DFT results

Calculations on Co2MnS4 (space group Fd-3m) with r2SCAN and HSE06 yield an electronic permittivity of 9.83, an ionic permittivity of 0.60, a refractive index of 3.14, a birefringence of 0.000, a reflectance below the gap of 0.267 and an electronic polarisability of 20.0 Å³ per formula unit.

Calculations on a vacant Cu site in Cu6NbVTe8 (space group #111) (2f position, fractional coordinates 0.5, 0, 0.5, optimal growth conditions for forming this defect) with r2SCAN+rVV10 with HSE06 band edges yield a formation energy with Fermi level in mid gap of 0.48 eV.

With r2SCAN+rVV10 shifted to the HSE06 gap, we obtain for Ca4Sb2S (space group I4/mmm) a refractive index at long wavelengths of 2.81, an electronic permittivity of 7.91, a refractive index at 589 nm of 3.58, a birefringence at long wavelengths of 0.146, a birefringence at 589 nm of 0.579 and an onset of direct absorption at 1 per μm of 2.02 eV.

Calculations on Nb2Zn3Ga3 (space group #69) with r²SCAN yield a shear modulus of 82 GPa and a Young's modulus of 206 GPa.

Calculations on Cu2Sb-type MnAlGe (-2.25% biaxial strain in (001), no Poisson relaxation) with r²SCAN yield a calculated band gap of 0.00 eV. In experiments on unstrained MnAlGe (P4/nmm), the band gap is 0 eV (metallic, no gap).

Calculations on a (110)-oriented surface of RbAlI3 (space group #14) with r2SCAN+rVV10 yield a surface energy of 0.20 J/m2.

With r2SCAN+rVV10, we obtain for BaIn2Te4 (space group #97) an energy of formation of -0.95 eV/atom.

With r2SCAN+rVV10, we obtain for NaLa2AgSe4 (space group #10) a volume of 26.7 Å³/atom.